Simulation summary

Ru4ZrY [F-43m, cubic] by r²SCAN => atomic volume 17 A^3/atom
CrSr3N3 [P6_3/m, hexagonal] by HSE06+SOC => S (undoped, 300 K) -6 μV/K, S (undoped, 600 K) -10 μV/K, S (undoped, 900 K) -12 μV/K
CsCl-type titanium carbide by r²SCAN => atomic volume 10 A^3/atom; vs expt.: TiC (Fm-3m): volume = 10.13 Å³/atom (diffraction)
CuSr3Sb2O9 [C2/m, monoclinic] by r²SCAN => normalized volume derivative of the magnetic moment, (V/M)(dM/dV) -0.01, K 144 GPa